{"formula": "Ir6Zn5Ga", "sg": "No. 71", "xc": "r2SCAN meta-GGA", "wavelength (dip in reflectance) [nm]": 610, "reflectance (dip in reflectance) [%]": 33}
{"formula": "C49 HfSi2", "sg": "No. 63", "xc": "r2SCAN meta-GGA", "zero point swelling [% of volume]": 0.50, "volume at 300 K [Å³/atom]": 16.34, "density at 300 K [g/cm³]": 7.95, "static bulk modulus [GPa]": 132, "bulk modulus at 0 K [GPa]": 130, "bulk modulus at 300 K [GPa]": 128, "observed": "volume = 16.23 Å³/atom (diffraction), density = 8.03 g/cm³ (theoretical density)"}